Simulation summary

[SevenNet-0 (machine-learned potential)] Co3Ag2Cu in C2/m (remark: doubtful: it relaxed to a cell whose proportions differ from the given one's by over 8%): formation energy from the elements = 0.2 eV atom⁻¹
[r2SCAN meta-GGA] La3Mg2Ga in Cmmm: formation energy from the elements = -0.3 eV atom⁻¹
[HSE06 hybrid DFT] tetragonal Rh3Ga2Al in P4/mmm: formation energy from the elements = -1.1 eV atom⁻¹
[r²SCAN+U] monoclinic MnPo2O6 in P2_1/c: formation energy from the elements = -1.4 eV atom⁻¹
[optB88-vdW] monoclinic Li2Ba2ZrSe3S2 in C2/m (remark: doubtful: it includes the strain energy of another functional's geometry): formation energy from the elements = -1.8 eV atom⁻¹
[r²SCAN+U] monoclinic Cu3Fe2(SeO3)6 in P2_1/c: formation energy from the elements = -1.0 eV atom⁻¹
[r2SCAN meta-GGA] cubic Au3Hg in Pm-3m: formation energy from the elements = 0.0 eV atom⁻¹; vs experimental value: Au3Hg (phase not stated): formation enthalpy = -2.5 kJ/mol
[r2SCAN meta-GGA] Ba2SbN3 in Cmc21: formation energy from the elements = -0.4 eV atom⁻¹
[MS-PBEl] hexagonal Y3AgAl3Si2 in P-62m: formation energy from the elements = -0.6 eV atom⁻¹
[r2SCAN meta-GGA] cubic Sr3LaAu4 in Im-3m: formation energy from the elements = -0.8 eV atom⁻¹
[HSE06 hybrid DFT] trigonal Nb2W3Mo4 in P-3m1: formation energy from the elements = -0.1 eV atom⁻¹
[r2SCAN meta-GGA] monoclinic Na4CuAgP2 in C2/m: formation energy from the elements = -0.5 eV atom⁻¹
[r2SCAN meta-GGA] orthorhombic SrCu2O3 in Cmmm: formation energy from the elements = -1.5 eV atom⁻¹
[r²SCAN+rVV10] rhombohedral K3CeU3S8 in R-3m: formation energy from the elements = -1.9 eV atom⁻¹
[HSE06 hybrid DFT] monoclinic PbMgSnHgTe4 in P2/m: formation energy from the elements = -0.4 eV atom⁻¹
[r2SCAN meta-GGA] hexagonal Zr5Al4 in P6_3/mcm: formation energy from the elements = -0.5 eV atom⁻¹; vs experimental value: formation enthalpy = -468 kJ/mol (Knudsen effusion)